Computed values

Crystal  Space group  System  Method  Remark  Result  experimental value
Er2V2O7  Fd-3m  -  DFT-r2SCAN  4f moments left out  net magnetization 0.18 Bohr magnetons per atom  -
CuSbTe  C2/m  -  r²SCAN+rVV10  -  ρλ along the worst axis 519 ×10⁻¹⁶ Ω m²  -
Pb3ZnS4  P-43m  -  PET-OMat-S (machine-learned potential)  -  volume per atom 31.7 Å³ per atom  -
La2PbTiO6  R-3  -  rSCAN  doubtful  CBM effective mass 1.05 m₀  -
Cu3VO6  Cmc21  -  r²SCAN shifted to the HSE06 gap  -  a-axis refractive index at 589 nm 2.97; refractive index nb at 589 nm 2.31; nc(589 nm) 2.86  -
CsRbAs2P  Fmmm  -  r²SCAN+rVV10  -  electric field gradient (EFG) Vzz at cesium nuclei 6.32 ×10²¹ V/m²; quadrupole asymmetry parameter for cesium 0.30; magnitude of CQ(Cs) 0.524 MHz; highest pure quadrupole resonance frequency of cesium 0.111 MHz; electric field gradient (EFG) Vzz at rubidium nuclei 3.53 ×10²¹ V/m²; quadrupole asymmetry parameter for rubidium 0.14  -
Mg2MoB6  P6/mmm  -  DFT-r2SCAN  -  net magnetization 0.00 Bohr magnetons per atom  -
Ca2Sc2Sn2O  I4/mmm  -  DFT-r2SCAN  -  distance between the nearest scandium and oxygen atoms 2.23 angstrom; distance between the nearest calcium and oxygen atoms 2.73 angstrom; distance between the nearest scandium and tin atoms 3.05 angstrom  -
GaVO3  Pnma  -  r²SCAN+U  -  electron density-of-states effective mass 1.5 m₀; effective density of states for electrons at T = 300 K 4.5e+19 cm⁻³; ΔE to next CB (same spin) 0.17 eV; E_CBM(opposite spin) − E_CBM 0.78 eV; hole effective mass mh* 4.4 m₀; hole density-of-states effective mass 4.3 m₀  -
Ba2Th3O8  P-1  -  DFT-HSE06  -  calculated band gap 4.42 eV  -
Ba2HfO4  I4/mmm  T = 300 K  DFT-r2SCAN  -  median mean free path of heat carriers 26 nm; thermal-conductivity-weighted median phonon group velocity 2.7 km s⁻¹; thermal-conductivity-weighted median phonon lifetime 8.5 ps  -
RbUO3  Pm-3m  -  DFT-HSE06  -  net magnetization 0.20 Bohr magnetons per atom  -
Ta2CrMn8Al  P3m1  neutral Vac_Mn (next to 6 Mn), 36-site supercell, all Δμ = 0 relative to the elemental phases  PET-OMat-S (machine-learned potential)  -  formation energy E_f 2.43 eV  -
SrCl2  Pnnm  -  DFT-r2SCAN  -  volume per atom 32.9 Å³ per atom  SrCl2 (Fm-3m): volume = 28.23 Å³/atom (diffraction)
LaCoGe3  I4mm  -  optB86b-vdW  -  longitudinal elastic wave velocity 4.85 km s⁻¹; shear wave velocity 2.75 km s⁻¹; Debye temperature (ΘD) 344 K  -
Hf2RhIrAs2  Pm  Vac_Ir, Wyckoff 1b, (x, y, z) = (0.69, 0.5, 0.56)  DFT-HSE06  -  (+/0) charge transition level above the VBM 0.56 eV; (+/0) charge transition level below the CBM 0.00 eV  -
RhAgSn4  I4/mcm  -  DFT-r2SCAN  -  N(EF) including spin-orbit coupling 0.31 per eV per atom  -
Cu2MgAlS4  I-42m  -  DFT-HSE06  -  calculated band gap 0.00 eV  -
alpha-Ge3N4  -  Vac_Ge, 6c site (0.09, 0.83, 0.3), in equilibrium with the host's decomposition products  r²SCAN with HSE06 band edges  further charges may be stable  formation energy in the +2 charge state with the Fermi level at the valence band maximum 4.65 eV; formation energy in the +1 charge state with the Fermi level at the valence band maximum 5.68 eV; formation energy in the 0 charge state with the Fermi level at the valence band maximum 6.55 eV; formation energy in the -1 charge state with the Fermi level at the valence band maximum 9.20 eV; formation energy in the -2 charge state with the Fermi level at the valence band maximum 12.00 eV; formation energy in the -3 charge state with the Fermi level at the valence band maximum 14.90 eV  -
Sn2MoO6  P42/mnm  -  r²SCAN+U  -  electron density-of-states effective mass 15 m₀; effective density of states for electrons at T = 300 K 1.4e+21 cm⁻³; ΔE to next CB (same spin) 0.00 eV; hole effective mass mh* 5.7 m₀; hole density-of-states effective mass 7.4 m₀; NV (300 K) 5e+20 cm⁻³  -
Hf2ZrCoIr2Al3  Amm2  193Ir Mössbauer spectrum  DFT-r2SCAN  -  iridium isomer shift referenced to metallic iridium 1.68 mm/s  -
film of Hf5Ge3(10-10) (P63/mcm) on CdP2(100) (Pna21)  -  -  r²SCAN+rVV10  this method failed a lab check: work of separation  separation work 2.29 J/m²  -
Tl3Cu2ZnF9  P-3m1  -  DFT-HSE06  -  calculated band gap 2.51 eV  -
GaP  -  -  DFT-r2SCAN  without LO-TO splitting  highest Γ-point phonon frequency 360 1/cm  highest zone-centre phonon = 366 cm⁻¹ (300 K, infrared reflectivity)
Cu2ZnSiTe3S  Cm  electrons  r²SCAN with spin–orbit coupling  The undoped crystal's own electrons and holes change the coefficient by 10 μV/K or more up to 10¹⁸ per cm³ at 600 K and up to 10¹⁹ at 900 K, and the second set's often at heavier doping and lower temperature too. Those values hang on the gap, and on giving electrons and holes the same relaxation time. r2SCAN usually makes a gap too narrow. HSE06 gives these bands a gap of 1.02 eV  maximum S²σ/τ at 300 K for abs(S) ≥ 100 μV/K 2.3 ×10¹⁰ W/(m K² s); maximum S²σ/τ at 600 K for abs(S) ≥ 100 μV/K 11 ×10¹⁰ W/(m K² s); maximum S²σ/τ at 900 K for abs(S) ≥ 100 μV/K 29 ×10¹⁰ W/(m K² s)  -
amorphous zirconium-iron (76 at.% Zr and 24 at.% Fe)  -  -  DFT-r2SCAN  a learned potential made the glass  harmonic phonon specific heat at 100 K 0.220 J/g·K; harmonic phonon specific heat at 150 K 0.260 J/g·K; harmonic phonon specific heat at 200 K 0.277 J/g·K; harmonic phonon specific heat at 250 K 0.285 J/g·K; harmonic phonon specific heat at 300 K 0.290 J/g·K; harmonic phonon specific heat at 400 K 0.295 J/g·K  -
Mg2Rh4AlSn  P4/mmm  -  DFT-r2SCAN  -  partial DOS of Rh 4d states at EF per eV and Rh atom 0.26; partial DOS of Al 3p states at EF per eV and Al atom 0.12; partial DOS of Sn 5s states at EF per eV and Sn atom 0.025; partial DOS of Sn 5p states at EF per eV and Sn atom 0.14  -
SrCo2F6  P-31m  -  r²SCAN+U  -  depth of the opposite-spin VBM below the overall VBM 0.69 eV; opposite-spin conduction band edge above the CBM 0.37 eV  -
V4CuGaC2  P-6m2  -  DFT-r2SCAN  -  position of the reflectivity dip 610 nm; R at the reflectance dip 49 %  -
Zr4Ni4GaGe2As  R3m  -  DFT-r2SCAN  -  rigidity modulus 81 GPa; modulus of elasticity in tension 205 GPa  -
Co4ZnGa3  P4/mmm  -  DFT-r2SCAN  -  net magnetization 0.00 Bohr magnetons per atom  -
Sr2Zn2O2TeSe  P3m1  -  r²SCAN with spin–orbit coupling  -  Seebeck tensor component Saa at 600 K without doping -177 μV/K; Seebeck tensor component Saa at 900 K without doping -170 μV/K; intrinsic c-axis thermopower at 600 K -1142 μV/K; intrinsic c-axis thermopower at 900 K -794 μV/K  -